Calculated properties

Calculations on Al2SrTe4 (I422, tetragonal) with an independent-particle absorption spectrum (r2SCAN+rVV10, shifted to HSE06's gap) yield a birefringence at 589 nm of 0.258, a refractive index at 589 nm of 2.82 and a calculated height of the onset of absorption above the band gap of 0.95 eV. Calculations on NbP (I4_1md, tetragonal) with GGA-PBEsol yield a shear modulus (Hill average) of 115.4 GPa, a Young's modulus (Hill average) of 291.0 GPa, an elastic constant C11 of 347.7 GPa, an elastic constant C12 of 166.9 GPa, an elastic constant C13 of 134.2 GPa and an elastic constant C33 of 279.6 GPa. Experimentally, it has a C11 of 350 GPa (tetragonal non-centrosymmetric, single crystal, 77 K, ultrasound pulse-echo) and a C33 of 270 GPa (tetragonal non-centrosymmetric, single crystal, 77 K, ultrasound pulse-echo). Calculations on BaMgAs2O7 (P-1) with r²SCAN yield a volume of 13.4 Å³/atom. Calculations on MnCs2O3 (I2_12_12_1, orthorhombic) with r2SCAN+U yield a net moment of 0.00 μB/atom.